Computed values

| Formula | Space group | Case | experiment | Theory | Remark | Result |
|---|---|---|---|---|---|---|
| sodium | No. 229 | - | C44 4.2 GPa (300 K), Poisson's ratio 0.342 (bcc) | PBEsol | - | single-crystal elastic constant C44 6.32 GPa; ν_H 0.340 |
| Al3P2As | No. 156 | - | - | PET-OMAD-S (machine-learned potential) | - | single-crystal elastic constant C44 35.00 GPa; ν_H 0.280; estimated Vickers hardness (empirical correlation) 6.054 GPa; polycrystalline P-wave velocity 6.803 km/s; polycrystalline transverse sound velocity 3.759 km/s; θ_D^el 450.2 K |
| MgZnTe2 | No. 156 | - | - | PET-OMAD-S (machine-learned potential) | - | single-crystal elastic constant C44 12.82 GPa; ν_H 0.332; polycrystalline P-wave velocity 3.626 km/s; polycrystalline transverse sound velocity 1.817 km/s; θ_D^el 194.0 K |
| W2RuAl5 | P4/mmm | - | - | PET-MAD-S 1.6 (machine-learned potential) | - | single-crystal elastic constant C44 83.33 GPa; ν_H 0.292; polycrystalline P-wave velocity 5.656 km/s; polycrystalline transverse sound velocity 3.064 km/s; θ_D^el 414.8 K |
| HfNbC2 | No. 141 | - | - | PET-OMAD-S (machine-learned potential) | - | single-crystal elastic constant C44 117.1 GPa; ν_H 0.244; polycrystalline P-wave velocity 6.587 km/s; polycrystalline transverse sound velocity 3.830 km/s; θ_D^el 559.5 K |
| RuVN2 | No. 187 | - | - | MACE-MPA-0 (machine-learned potential) | - | single-crystal elastic constant C44 94.48 GPa; ν_H 0.349; polycrystalline P-wave velocity 7.664 km/s; polycrystalline transverse sound velocity 3.689 km/s; θ_D^el 589.3 K |
| BeZnS2 | P-4m2 | - | - | MACE-MPA-0 (machine-learned potential) | - | single-crystal elastic constant C44 58.96 GPa; ν_H 0.270; polycrystalline P-wave velocity 6.444 km/s; polycrystalline transverse sound velocity 3.619 km/s; θ_D^el 464.5 K |
| palladium | No. 225 | - | C44 71.7 GPa (single crystal, 300 K, adiabatic), plasma energy 5.5 eV, Poisson's ratio 0.39 (296 K, annealed), longitudinal speed of sound 4540 m/s (fcc, 293 K), transverse speed of sound 1900 m/s (fcc) | BLYP | - | single-crystal elastic constant C44 42.10 GPa; direction-averaged Drude plasma frequency 6.562 eV; direction-averaged ρλ 4.742 10⁻¹⁶ Ω m²; ν_H 0.403; polycrystalline P-wave velocity 3.976 km/s; polycrystalline transverse sound velocity 1.600 km/s |
| B2 MgSc | No. 221 | - | - | PBEsol | - | single-crystal elastic constant C44 56.36 GPa; ν_H 0.258 |
| NaN3 | R-3m | - | - | PET-OMat-S (machine-learned potential) | - | single-crystal elastic constant C44 2.83 GPa; ν_H 0.353 |
| manganese metastannate | No. 155 | - | - | SevenNet-l3i5 (machine-learned potential) | not the ground state | single-crystal elastic constant C44 48.80 GPa; maximum phonon frequency at Γ (simulation cell) 587.5 cm⁻¹ |
| Ba10P5ClBr4 | No. 166 | - | - | PET-OMat-S (machine-learned potential) | - | single-crystal elastic constant C44 13.95 GPa; ν_H 0.257; polycrystalline P-wave velocity 3.304 km/s; polycrystalline transverse sound velocity 1.890 km/s; θ_D^el 185.9 K |
| delafossite cuprous aluminate | No. 166 | pressurized to 4 GPa | - | PET-OMAD-S (machine-learned potential) | - | single-crystal elastic constant C44 30.96 GPa; ν_H 0.326; polycrystalline P-wave velocity 7.566 km/s; polycrystalline transverse sound velocity 3.847 km/s; θ_D^el 601.8 K |
| hexagonal zinc telluride | No. 186 | pressurized to 4.5 GPa | ZnTe (F-43m) at ambient pressure: Poisson's ratio 0.3 (isotropic average of measured elastic constants), longitudinal speed of sound 3.8 km/s (298 K), Debye temperature 223.2 K (0 K value from elastic constants) | PET-OMAD-S (machine-learned potential) | - | single-crystal elastic constant C44 19.27 GPa; ν_H 0.350; polycrystalline P-wave velocity 4.050 km/s; polycrystalline transverse sound velocity 1.946 km/s; θ_D^el 220.0 K |
| In2PAs | P-4m2 | - | - | PBEsol | - | single-crystal elastic constant C44 37.86 GPa; ν_H 0.295; estimated Vickers hardness (empirical correlation) 4.307 GPa; polycrystalline P-wave velocity 4.346 km/s; polycrystalline transverse sound velocity 2.341 km/s; θ_D^el 260.1 K |
| NbMo5Pt2 | No. 115 | - | - | PET-OMat-S (machine-learned potential) | - | single-crystal elastic constant C44 52.14 GPa; ν_H 0.357; polycrystalline P-wave velocity 5.211 km/s; polycrystalline transverse sound velocity 2.454 km/s; θ_D^el 326.4 K |
| TaMo3 | No. 123 | - | - | PET-OMAD-S (machine-learned potential) | - | single-crystal elastic constant C44 67.79 GPa; ν_H 0.343; polycrystalline P-wave velocity 5.341 km/s; polycrystalline transverse sound velocity 2.614 km/s; θ_D^el 348.1 K |
| WMoGeSi | P3m1 | - | - | PET-MAD-S 1.6 (machine-learned potential) | - | single-crystal elastic constant C44 216.4 GPa; ν_H 0.220; polycrystalline P-wave velocity 6.142 km/s; polycrystalline transverse sound velocity 3.679 km/s; θ_D^el 487.5 K |
| smithsonite (ZnCO3) | R-3c | - | - | PET-OMAD-S (machine-learned potential) | - | single-crystal elastic constant C44 43.00 GPa; ν_H 0.301; polycrystalline P-wave velocity 6.765 km/s; polycrystalline transverse sound velocity 3.608 km/s; θ_D^el 569.9 K |
| BaPb2As2 | No. 164 | - | - | PBEsol | - | single-crystal elastic constant C44 18.64 GPa; ν_H 0.405 |
| tungsten phosphide | No. 109 | - | WP (Pnma): Debye temperature 472 K (single crystal, calorimetric, low-temperature specific heat) | PET-OMAD-S (machine-learned potential) | - | single-crystal elastic constant C44 93.38 GPa; ν_H 0.325; polycrystalline P-wave velocity 5.498 km/s; polycrystalline transverse sound velocity 2.799 km/s; θ_D^el 384.8 K |
| Li6BiAs | No. 123 | - | - | MACE-MPA-0 (machine-learned potential) | - | single-crystal elastic constant C44 44.44 GPa; ν_H 0.172; polycrystalline P-wave velocity 3.955 km/s; polycrystalline transverse sound velocity 2.490 km/s; θ_D^el 319.9 K |
| fcc calcium | No. 225 | - | C44 16 GPa, Poisson's ratio 0.31 (fcc, polycrystal), longitudinal speed of sound 4180 m/s, or 4.18 km/s (fcc (A1), 348 K), transverse speed of sound 2210 m/s, or 2.21 km/s (α (Cu type, fcc)), Debye temperature 230 K (fcc) | PBE | - | single-crystal elastic constant C44 13.50 GPa; ν_H 0.302; polycrystalline P-wave velocity 4.200 km/s; polycrystalline transverse sound velocity 2.235 km/s; θ_D^el 213.5 K |
| boron arsenate | No. 82 | with the lattice vectors of BPO4 | - | PET-OMAD-S (machine-learned potential) | - | single-crystal elastic constant C44 63.39 GPa; ν_H 0.245; polycrystalline P-wave velocity 5.837 km/s; polycrystalline transverse sound velocity 3.390 km/s; θ_D^el 508.1 K |
| PtCoNiAl3 | No. 99 | - | - | SevenNet-0 (machine-learned potential) | - | single-crystal elastic constant C44 40.86 GPa; ν_H 0.425; polycrystalline P-wave velocity 4.915 km/s; polycrystalline transverse sound velocity 1.777 km/s; θ_D^el 256.5 K |
| SrAg2Ge2 | No. 139 | - | - | PET-OMAD-S (machine-learned potential) | - | single-crystal elastic constant C44 40.69 GPa; ν_H 0.289; polycrystalline P-wave velocity 3.948 km/s; polycrystalline transverse sound velocity 2.149 km/s; θ_D^el 259.4 K |
| MgAl2Se4 | No. 227 | - | - | PBEsol | - | single-crystal elastic constant C44 43.80 GPa; ν_H 0.321; polycrystalline P-wave velocity 4.967 km/s; polycrystalline transverse sound velocity 2.549 km/s; θ_D^el 302.9 K |
| TiNbCAs | No. 123 | - | - | MACE-MPA-0 (machine-learned potential) | - | single-crystal elastic constant C44 64.54 GPa; ν_H 0.294; polycrystalline P-wave velocity 6.905 km/s; polycrystalline transverse sound velocity 3.727 km/s; θ_D^el 512.9 K |
| Ta2NbN3 | No. 174 | - | - | MACE-MPA-0 (machine-learned potential) | - | single-crystal elastic constant C44 96.02 GPa; ν_H 0.374; polycrystalline P-wave velocity 6.388 km/s; polycrystalline transverse sound velocity 2.865 km/s; θ_D^el 428.0 K |
| V | Im-3m | - | C44 43.2 GPa (cubic, single crystal, 300 K), plasma energy 5.2 eV, Poisson's ratio 0.36 (bcc), longitudinal speed of sound 6 km/s (polycrystal, 293 K), transverse speed of sound 2.78 km/s (polycrystal, 295 K, ultrasonic interferometry) | PBEsol | - | single-crystal elastic constant C44 22.69 GPa; direction-averaged Drude plasma frequency 8.443 eV; direction-averaged ρλ 3.365 10⁻¹⁶ Ω m²; ν_H 0.412; polycrystalline P-wave velocity 6.151 km/s; polycrystalline transverse sound velocity 2.378 km/s |
| 3C-gallium phosphide | - | - | C44 70.47 GPa (single crystal, 300 K), Poisson's ratio 0.31 (single crystal), microindentation hardness 9.2 GPa (300 K), longitudinal speed of sound 6.32 km/s (298 K), transverse speed of sound 3.75 km/s, Debye temperature 446 K (300 K) | PBEsol | - | single-crystal elastic constant C44 67.35 GPa; ν_H 0.242; estimated Vickers hardness (empirical correlation) 8.007 GPa; polycrystalline P-wave velocity 6.119 km/s; polycrystalline transverse sound velocity 3.571 km/s; θ_D^el 433.6 K |
| L21 ScCu2Al | - | with the lattice vectors of ScCu2Ga | - | PBEsol | - | single-crystal elastic constant C44 77.41 GPa; ν_H 0.306; polycrystalline P-wave velocity 5.886 km/s; polycrystalline transverse sound velocity 3.113 km/s; θ_D^el 427.8 K |